## Th2Pd (I4/mcm, Z = 4, diffraction)
Measured results
cell volume V: 317.8 Å³

## Fe2W2C (Fd-3m, Z = 24, diffraction)
Measured results
cell volume V: 1369 Å³

## CoFe (wairauite, Pm-3m, 2 atoms per cell)
Measured results
cell volume V: 23.3 Å³

## VSb2O5 (Pnma, 32 atoms per cell, diffraction)
Measured results
cell volume V: 472.8 Å³

## Zr5Si4 (P41212, Z = 4)
Measured results
cell volume V: 659.4 Å³

## Ca3Al2(SiO4)3 (Ia-3d, Z = 8, 294.6 K, X-ray powder diffraction at 21.4 °C)
Measured results
cell volume V: 1664 Å³

## Nd3Te4 (I-43d, Z = 4, diffraction)
Measured results
cell volume V: 838.6 Å³

## K2Mg(CO3)2 (R-3m, hexagonal axes, 33 atoms per cell, 298 K, synchrotron powder XRD)
Measured results
cell volume V: 398.4 Å³

## ZrIr3 (Pm-3m, 4 atoms per cell, diffraction)
Measured results
cell volume V: 61.3 Å³

## Ca5Ni15B4 (P63/mmc, 48 atoms per cell, diffraction)
Measured results
cell volume V: 633.2 Å³

## NaNiBP2O11 (P6122, Z = 6, 293 K, diffraction)
Measured results
cell volume V: 1207 Å³

## NiGe2 (Cmce, 24 atoms per cell)
Measured results
cell volume V: 359.6 Å³

## TlFeBr4 (Pnna, Z = 4, diffraction)
Measured results
cell volume V: 813.9 Å³

## Ni4B3 (Pnma, Z = 4, diffraction)
Measured results
cell volume V: 234.1 Å³

## SrAl3ErSiO3N4 (hexagonal, P63mc, 26 atoms per cell, single crystal)
Measured results
cell volume V: 314.1 Å³

## K7P6H2NO22 (P1, Z = 1, diffraction)
Measured results
cell volume V: 558.3 Å³

## NiLi2N (C32 type (approximately), P6/mmm, Z = 1, approximate composition)
Measured results
cell volume V: 43.33 Å³

## ZrNi2 (MgCu2 type (C15), Fd-3m, Z = 8)
Measured results
cell volume V: 332.1 Å³

## LaOs2 (C15 Cu2Mg type, Fd-3m, 24 atoms per cell)
Measured results
cell volume V: 463 Å³

## LiIr3 (Imm2, Z = 2, diffraction)
Measured results
cell volume V: 108.5 Å³

## DyH2 (fcc, Fm-3m, Z = 4)
Measured results
cell volume V: 140.7 Å³

## EuAuSb (Ni2In type, P63/mmc, 6 atoms per cell, powder, X-ray diffraction)
Measured results
cell volume V: 160.2 Å³

## LiBH6N (P212121, Z = 8, 298 K, diffraction)
Measured results
cell volume V: 632 Å³

## H8C6SBr2O2 (P-1, Z = 4, 100 K, diffraction)
Measured results
cell volume V: 931.7 Å³

## BN (hexagonal (layered), P63/mmc, Z = 2)
Measured results
cell volume V: 36.17 Å³

## GdS (NaCl type, Fm-3m, Z = 4, 298 K)
Measured results
cell volume V: 172.3 Å³

## VCl3 (R-3, hexagonal axes, Z = 6, single crystal)
Measured results
cell volume V: 542.4 Å³

## Sc2W3O12 (Pbcn, 68 atoms per cell, diffraction)
Measured results
cell volume V: 1217 Å³

## Ba2YReO6 (Fm-3m, 40 atoms per cell, 295 K, powder X-ray diffraction)
Measured results
cell volume V: 592.4 Å³

## Ti (P63/mmc, 2 atoms per cell, polycrystal, time-of-flight neutron diffraction)
Measured results
cell volume V: 35.27 Å³

## Ni2Yb (C15 Cu2Mg type, Fd-3m, 24 atoms per cell)
Measured results
cell volume V: 351.9 Å³

## C18H4F10N2O (P1, 35 atoms per cell, 293 K, diffraction)
Measured results
cell volume V: 420.6 Å³